Q: What does r²SCAN give for perovskite SrHfS3 [Pnma]?
A: The shear elastic modulus is 35.0 GPa, the modulus of elasticity is 87.6 GPa, the Poisson's ratio is 0.25, the crystal density is 5.28 g/cc, the modulus of hydrostatic compression is 57.4 GPa and the universal anisotropy index A^U is 0.69.

Q: What does r²SCAN give for HoCu4Au [F-43m]?
A: The shear elastic modulus is 45.8 GPa, the modulus of elasticity is 123 GPa, the Poisson's ratio is 0.35, the crystal density is 11.8 g/cc, the modulus of hydrostatic compression is 135 GPa and the universal anisotropy index A^U is 0.01.

Task: estimate the r²SCAN result for ordered In0.5Al0.5S [I4/mcm].
Answer: shear elastic modulus 28.0 GPa, modulus of elasticity 68.3 GPa, Poisson's ratio 0.22, crystal density 3.75 g/cc, modulus of hydrostatic compression 39.9 GPa and universal anisotropy index A^U 0.73

Task: estimate the r²SCAN result for TiNb3In10 [Amm2].
Answer: shear elastic modulus 58 GPa and modulus of elasticity 143 GPa

Q: What does r²SCAN give for CsPt3In4 [P4/mmm]?
A: The shear elastic modulus is 15 GPa and the modulus of elasticity is 36 GPa.

Q: What does r2SCAN+rVV10 give for C15H18N2 [P-1]?
A: The shear elastic modulus is 5.2 GPa, the modulus of elasticity is 13.5 GPa, the Poisson's ratio is 0.30, the crystal density is 1.25 g/cc, the modulus of hydrostatic compression is 10.6 GPa and the universal anisotropy index A^U is 3.0.

Task: estimate the r2SCAN+rVV10 result for Cd3SeS2 [Fdd2].
Answer: shear elastic modulus 15.5 GPa, modulus of elasticity 42.8 GPa, Poisson's ratio 0.38, crystal density 5.09 g/cc, modulus of hydrostatic compression 59.8 GPa and universal anisotropy index A^U 1.4

Q: What does r²SCAN give for monoclinic LiYO2 [P21/c]?
A: The shear elastic modulus is 50.4 GPa, the modulus of elasticity is 132 GPa, the Poisson's ratio is 0.30, the crystal density is 4.10 g/cc, the modulus of hydrostatic compression is 105 GPa and the universal anisotropy index A^U is 0.56.
Measurements on LiYO2 (phase not stated) find a density of 4.12 g/cm³.

Task: estimate the r²SCAN result for Zr3NbAl8 [R3m].
Answer: shear elastic modulus 100 GPa, modulus of elasticity 238 GPa, Poisson's ratio 0.19, crystal density 4.71 g/cc, modulus of hydrostatic compression 128 GPa and universal anisotropy index A^U 0.02

Q: What does r2SCAN+U give for Fe2P2O7 [P2_1/c]?
A: The shear elastic modulus is 53.2 GPa, the modulus of elasticity is 136 GPa, the Poisson's ratio is 0.28, the crystal density is 3.89 g/cc, the modulus of hydrostatic compression is 94.1 GPa and the universal anisotropy index A^U is 1.0.

Task: estimate the r²SCAN result for monoclinic TiO.
Answer: shear elastic modulus 122 GPa and modulus of elasticity 305 GPa

Q: What does r²SCAN give for ZrCo [Pnma]?
A: The shear elastic modulus is 45.9 GPa, the modulus of elasticity is 122 GPa, the Poisson's ratio is 0.33, the crystal density is 7.66 g/cc, the modulus of hydrostatic compression is 118 GPa and the universal anisotropy index A^U is 0.62.
In the lab, ZrCo (Pm-3m) shows a shear modulus of 49.2 GPa (polycrystal, 296 K, ultrasonic), a Young's modulus of 132 GPa (polycrystal, 296 K, ultrasonic), a Poisson's ratio of 0.338 (polycrystal, ultrasonic), a density of 7.7 g/cm³ and a bulk modulus of 140 GPa (polycrystal, 296 K, ultrasonic).

Task: estimate the r²SCAN result for Sc4Ga3Ge [Pmm2].
Answer: shear elastic modulus 56.5 GPa, modulus of elasticity 139 GPa, Poisson's ratio 0.23, crystal density 4.87 g/cc, modulus of hydrostatic compression 87.0 GPa and universal anisotropy index A^U 0.53

Q: What does r2SCAN+rVV10 give for BaPdBiSb [Cmcm]?
A: The shear elastic modulus is 23.3 GPa, the modulus of elasticity is 61.8 GPa, the Poisson's ratio is 0.33, the crystal density is 8.17 g/cc, the modulus of hydrostatic compression is 59.3 GPa and the universal anisotropy index A^U is 0.13.

Task: estimate the r2SCAN+rVV10 result for Pd3Bi2S2 [I213].
Answer: shear elastic modulus 17 GPa and modulus of elasticity 47 GPa

Task: estimate the r²SCAN result for SrRhPtSi2 [I-4m2].
Answer: shear elastic modulus 45.6 GPa, modulus of elasticity 119 GPa, Poisson's ratio 0.30, crystal density 8.19 g/cc, modulus of hydrostatic compression 98.5 GPa and universal anisotropy index A^U 3.2

Task: estimate the r2SCAN+U result for Mn2Al4Si5O18 [Cccm].
Answer: shear elastic modulus 49.1 GPa, modulus of elasticity 131 GPa, Poisson's ratio 0.34, crystal density 2.67 g/cc, modulus of hydrostatic compression 133 GPa and universal anisotropy index A^U 0.15
Experimentally, Mn2Al4Si5O18 (indialite (beryl type), P6/mcc) has a density of 2.706 g/cm³ (298 K, X-ray diffraction).

Q: What does r2SCAN+D4 give for Ge2Te3 [P1]?
A: The shear elastic modulus is 7 GPa and the modulus of elasticity is 18 GPa.

Task: estimate the r²SCAN result for Li3NpS4 [P2/c].
Answer: shear elastic modulus 22.6 GPa, modulus of elasticity 57.2 GPa, Poisson's ratio 0.27, crystal density 4.24 g/cc, modulus of hydrostatic compression 40.7 GPa and universal anisotropy index A^U 0.26

Q: What does r²SCAN give for Y2CoRhB2N2 [P-4m2]?
A: The shear elastic modulus is 108 GPa, the modulus of elasticity is 275 GPa, the Poisson's ratio is 0.28, the crystal density is 6.79 g/cc, the modulus of hydrostatic compression is 205 GPa and the universal anisotropy index A^U is 0.18.

Task: estimate the r²SCAN result for RhIr2Sn3 [Amm2].
Answer: shear elastic modulus 77 GPa and modulus of elasticity 201 GPa

Q: What does r²SCAN give for ScPt2Ag [P4/mmm]?
A: The shear elastic modulus is 72.1 GPa, the modulus of elasticity is 190 GPa, the Poisson's ratio is 0.32, the crystal density is 13.8 g/cc, the modulus of hydrostatic compression is 175 GPa and the universal anisotropy index A^U is 0.30.

Task: estimate the r²SCAN result for Nb2NiSi2 [Immm].
Answer: shear elastic modulus 136 GPa, modulus of elasticity 337 GPa, Poisson's ratio 0.24, crystal density 7.07 g/cc, modulus of hydrostatic compression 216 GPa and universal anisotropy index A^U 0.10

Q: What does r2SCAN+U give for Ni4TaNb3Sb4O24 [P2]?
A: The shear elastic modulus is 92 GPa and the modulus of elasticity is 240 GPa.